DFT results

[r2SCAN+D3(BJ)] ordered Hf₀.₈Zr₀.₂Se₂ (space group C2/m, No. 12), two-dimensional crystal, 1L nanosheet: cleavage energy = 0.34 J/m2
[r2SCAN+rVV10] Li₃Y₄Ir₂I₆ (space group Pm, No. 6): density = 5.96 g/cc, signed distance to the hull of all other phases (positive above) = 39 meV atom⁻¹, cohesive energy per atom = 4.31 eV/atom, electronic DOS g(EF) = 0.38 per eV per atom
[r²SCAN] AlSnSbO₆ (space group P312, No. 149): density = 6.29 g/cc, cohesive energy per atom = 5.06 eV/atom
[r2SCAN+rVV10] ferrous hydroxide (space group Cc, No. 9): computed Eg^dir = 0.99 eV
[GGA-PBEsol] ThBeSi (space group P63/mmc): e-ph-limited resistivity at 300 K, minimised over current direction = 9.65 micro-ohm cm, electrical resistivity anisotropy ratio (max/min) = 1.46, phonon contribution to the electrical resistivity at 77 K (Ziman formula) = 1.27 micro-ohm cm, temperature coefficient of resistivity (TCR) due to electron-phonon scattering at 300 K = 0.41 % per K, τ_Drude(300 K) = 47.6 fs, PBEsol plasma energy = 3.09 eV
[EAM (force field)] ZrPt3 (space group P63/mmc): atomic volume = 17.6 A^3/atom; vs experiment: ZrPt3 (Pm-3m): volume 15.88 Å³/atom (diffraction)
[LDA] Sb-doped Cu (dilute limit, +1.5 GPa, 300 °C) (remark: positive pressure is hydrostatic tension): solute relaxation volume (ΔV_rel) = 11.0 Å³, attempt frequency Γ0 = 3.57 THz, activation energy for solute diffusion = 1.59 eV, log₁₀ D_solute (cm²/s) = -16.03
[GW (G0W0@PBE)] rock-salt lithium chloride: computed lowest direct band-gap energy E_dir = 9.255 eV; vs experiment: band gap 9.4 eV (NaCl structure)
[a calculation of effective masses (r2SCAN on HSE06's structure, without spin-orbit coupling)] RbTlO2 (space group R-3m): smallest principal effective mass of holes = 1.54 m_e, largest principal effective mass of holes = 4.53 m_e, vertical energy spacing from the valence band edge to the next band below = 0.15 eV, minimum interband spacing to the next-higher band over near-edge electron states = 4.08 eV, minimum splitting between the top two valence bands near the VBM = 0.00 eV
[r²SCAN] CaHg₂ (space group P6/mmm, No. 191): density = 9.560 g/cc, mean NN distance = 3.029 Å, unit cell dimension a = 4.943 Å, lattice constant c = 3.623 Å, average distance from the Ca site to its 14 nearest neighbors = 3.415 Å; vs experiment: a = 4.887, c = 3.573 Å (AlB2 type)
[HSE] Pb₂HgI₆ (space group P1̄, No. 2): computed Eg^dir = 2.79 eV
[DD-r2SCANH with spin-orbit coupling] Na₂Ca₅I₁₂ (space group C2/m, No. 12): computed Eg = 5.75 eV
[r²SCAN] SbAsF6 (space group Pm): maximum thickness-mode coupling k_t² for longitudinal bulk acoustic waves = 49.2 %, maximum longitudinal piezoelectric strain coefficient = 67.4 pC/N, maximum longitudinal piezoelectric stress coefficient = 1.24 C/m2, maximum e31,f = 0.81 C/m2, g33,max = 412.5 mV m/N, maximum energy harvesting figure of merit e31,f²/ε = 9.1 GPa
[GGA-PBE] Cs₂CrZrN₄ (space group I4̄, No. 82): magnetization M = 0.00 μB/atom
[r²SCAN] Os₂MnAl (space group Fm3̄m, No. 225): Fermi velocity (RMS average) = 3.46 10⁵ m/s
[PET-MAD-S 1.6 (machine-learned potential)] HfTa2CN2 (space group P3m1): lowest optical-branch frequency at the BZ center (negative for an imaginary mode) = 94.11 1/cm